Computed values

Calculations on CaLaFeTiO6 (Pc) with r2SCAN+U yield a volume per atom of 11.8 Å³/atom.
Calculations on ordered Sn0.5625Si0.4375 (P3m1) (-0.75% equibiaxial strain in (0001)) with GGA-PBEsol yield a volume per atom of 27.4 Å³/atom.
Calculations on ordered Zr0.5Ti1.5N (Amm2) with r²SCAN yield a volume per atom of 13.2 Å³/atom.
Calculations on NbPd2P2 (P-3m1) with PET-OMat-S (machine-learned potential) yield a volume per atom of 16.0 Å³/atom.
With mBEEF, we obtain for B19 PtV (pressurized to 2.5 GPa) a volume per atom of 13.5 Å³/atom. In experiments on PtV (P4/mmm) at ambient pressure, the volume is 14.08 Å³/atom (diffraction).
With EAM (force field), we obtain for Cu3AlCo3 (Cm) a volume per atom of 12.1 Å³/atom.
With r²SCAN, we obtain for calcium tetrafluoroborate (C2/c) a volume per atom of 15.4 Å³/atom. As measured, Ca(BF4)2 (Pbca) has a volume of 12.56 Å³/atom (diffraction).
Calculations on scandium trichloride (P-31m) with r²SCAN yield a volume per atom of 27.6 Å³/atom. In experiments on ScCl3 (R-3), the volume is 26.11 Å³/atom (293 K, diffraction).
With rev-vdW-DF2, we obtain for Sc8Se6Te5S (Pm) a volume per atom of 26.2 Å³/atom.
With r²SCAN, we obtain for Ag2SrGeS4 (Ama2) a volume per atom of 22.5 Å³/atom.
Calculations on Al2Cu3Pt2 (R3m) with PET-OMAD-S (machine-learned potential) yield a volume per atom of 13.5 Å³/atom.
Calculations on Ta2Hf3Ge3 (P63/mcm) with GGA-PBEsol yield a volume per atom of 17.7 Å³/atom.